{"compound": "FrRbSb₃", "space_group": "Fmmm", "method": "hybrid DFT (HSE06)", "theoretical minimum direct band gap [eV]": 0.34, "theoretical band gap with SOC [eV]": 0.33, "theoretical min. direct gap (incl. SOC) [eV]": 0.33}
{"compound": "YCoMnF7", "space_group": "P212121", "method": "r2SCAN+U", "theoretical minimum direct band gap [eV]": 3.78}
{"compound": "Cd₃Mg₂Se₅", "space_group": "I4̄m2", "method": "hybrid DFT (HSE06)", "theoretical minimum direct band gap [eV]": 2.25, "theoretical band gap with SOC [eV]": 2.12, "theoretical min. direct gap (incl. SOC) [eV]": 2.12}
{"compound": "F₅SbSr", "space_group": "Pbcm", "method": "hybrid DFT (HSE06)", "theoretical minimum direct band gap [eV]": 6.31, "theoretical band gap with SOC [eV]": 6.15, "theoretical min. direct gap (incl. SOC) [eV]": 6.26}
{"compound": "Ba₂LiN₄Tc", "space_group": "P2₁/m", "method": "hybrid DFT (HSE06)", "theoretical minimum direct band gap [eV]": 2.48, "theoretical band gap with SOC [eV]": 2.48}
{"compound": "C₄₀H₂₈N₂NiO₆", "space_group": "P1̄", "method": "r2SCAN+rVV10", "theoretical minimum direct band gap [eV]": 1.44}
{"compound": "As₂CsKZn₂", "space_group": "P3̄m1", "method": "hybrid DFT (HSE06)", "theoretical minimum direct band gap [eV]": 1.18}
{"compound": "C10H22O2Sn", "space_group": "P-1", "method": "hybrid DFT (HSE06)", "theoretical minimum direct band gap [eV]": 4.41, "theoretical band gap with SOC [eV]": 4.39, "theoretical min. direct gap (incl. SOC) [eV]": 4.39}
{"compound": "Ga₆O₁₄Sr₅", "space_group": "P2₁/c", "method": "hybrid DFT (HSE06)", "theoretical minimum direct band gap [eV]": 4.76}
{"compound": "monoclinic yttria", "space_group": "C2/m", "method": "hybrid DFT (HSE06)", "theoretical minimum direct band gap [eV]": 5.82, "experiment": "Y2O3 (Ia-3): optical gap 5.61 eV (polycrystal, Tauc analysis of the UV absorption edge)"}
{"compound": "Li2BiNpSe4", "space_group": "P2/m", "method": "hybrid DFT (HSE06)", "theoretical minimum direct band gap [eV]": 1.45}
{"compound": "CaN₁₀Si₇", "space_group": "Pc", "method": "hybrid DFT (HSE06)", "theoretical minimum direct band gap [eV]": 5.22, "theoretical band gap with SOC [eV]": 5.10}
{"compound": "C₄CaNi₃O₁₂", "space_group": "R32", "method": "hybrid DFT (HSE06)", "theoretical minimum direct band gap [eV]": 5.24}
{"compound": "AgK₅P₂", "space_group": "P6₃/mmc", "method": "hybrid DFT (HSE06)", "theoretical minimum direct band gap [eV]": 1.26, "theoretical band gap with SOC [eV]": 1.19}
{"compound": "AsCd₃Cl₃", "space_group": "Pnma", "method": "r2SCAN+rVV10", "theoretical minimum direct band gap [eV]": 2.00}
{"compound": "silver bismuth sulfide (AgBiS₂)", "space_group": "C2/c", "method": "hybrid DFT (HSE06)", "theoretical minimum direct band gap [eV]": 1.89, "theoretical band gap with SOC [eV]": 1.39, "theoretical min. direct gap (incl. SOC) [eV]": 1.53, "experiment": "AgBiS2 (alloy, Fm-3m): band gap 0.79 eV (photothermal deflection spectroscopy)"}